Simulation summary

Task: estimate the r2SCAN+U result for K2NiPtO6 (C2/c).
Answer: cell volume per atom 14.4 Å³/atom

Task: estimate the DFT-r2SCAN result for LiZnP (F-43m) (pressure: 8 GPa).
Answer: cell volume per atom 14.1 Å³/atom
Measurements on LiZnP (F-43m) at ambient pressure find a volume of 16.08 Å³/atom (diffraction).

Q: What does DFT-r2SCAN give for Cs19K5Sn24 (F-43m)?
A: The cell volume per atom is 53.8 Å³/atom.

Q: What does DFT-PBEsol give for fluoroperovskite CsCaF3 (pressure: 2 GPa)?
A: The cell volume per atom is 17.6 Å³/atom.

Task: estimate the DFT-r2SCAN result for KAsS2 (Cc).
Answer: cell volume per atom 29.0 Å³/atom

Q: What does DFT-HSE06 give for CsCuZrSe3 (Cmcm)?
A: The cell volume per atom is 27.2 Å³/atom.
Experimentally, it has a volume of 26.32 Å³/atom (153 K, diffraction).

Q: What does DFT-r2SCAN give for Th2CN (R-3m)?
A: The cell volume per atom is 18.4 Å³/atom.

Task: estimate the revPBE+D3(BJ) result for Ga (Cmce) (uniaxially strained by -0.5% along [100]).
Answer: cell volume per atom 19.3 Å³/atom
Experiment gives unstrained Ga (Cmce) a volume of 19.47 Å³/atom (diffraction).

Q: What does DFT-r2SCAN give for Ti2B2O (P-6m2)?
A: The cell volume per atom is 9.1 Å³/atom.

Q: What does DFT (LDA) give for BeF2 (P6222)?
A: The cell volume per atom is 12.0 Å³/atom.
As measured, BeF2 (P6222) has a volume of 12.43 Å³/atom (diffraction).

Q: What does DFT-r2SCAN give for NaGe6As6 (C2/m)?
A: The cell volume per atom is 24.1 Å³/atom.

Q: What does DFT-PBEsol give for orthorhombic perovskite LaScO3 (uniaxially strained by +1.5% along [100])?
A: The cell volume per atom is 13.1 Å³/atom.
Experimentally, unstrained LaScO3 (Pnma) has a volume of 13.31 Å³/atom (diffraction).

Q: What does DFT-r2SCAN give for Cu2Fe(CN)4 (C2/m)?
A: The cell volume per atom is 14.8 Å³/atom.

Task: estimate the DFT-r2SCAN result for Ba2Mg4PtHg3 (P4mm).
Answer: cell volume per atom 26.8 Å³/atom

Q: What does r2SCAN+D4 give for AlTeBr3Cl4 (P213)?
A: The cell volume per atom is 34.1 Å³/atom.

Task: estimate the GFN1-xTB (tight binding) result for ε-Ti2N (P42/mnm).
Answer: cell volume per atom 12.3 Å³/atom
Experimentally, it has a volume of 12.37 Å³/atom (diffraction).

Task: estimate the DFT-HSE06 result for Pb5Ta4O15 (P-3m1).
Answer: cell volume per atom 13.5 Å³/atom

Task: estimate the DFT-r2SCAN result for UO (R-3m).
Answer: cell volume per atom 14.5 Å³/atom
In the lab, UO (Fm-3m) shows a volume of 14.89 Å³/atom (diffraction).

Q: What does DFT-r2SCAN give for LiBC3 (Pmm2)?
A: The cell volume per atom is 8.6 Å³/atom.

Q: What does PET-MAD-S 1.6 (machine-learned potential) give for Li5TaO5 (C2/m) (uniaxially strained by +0.75% along [100])?
A: The cell volume per atom is 9.7 Å³/atom.

Q: What does DFT-r2SCAN give for YAuGe (P63mc)?
A: The cell volume per atom is 20.9 Å³/atom.
Measurements on it find a volume of 20.52 Å³/atom (diffraction).

Q: What does r2SCAN+U give for Li5Ni8Al5O18 (Cm)?
A: The cell volume per atom is 8.7 Å³/atom.

Task: estimate the DFT-PBEsol result for TiRuNiAl (P4mm).
Answer: cell volume per atom 13.1 Å³/atom

Task: estimate the PBE0 result for ZnF2 (P3221).
Answer: cell volume per atom 19.8 Å³/atom
In experiments on ZnF2 (P42/mnm), the volume is 11.55 Å³/atom (diffraction).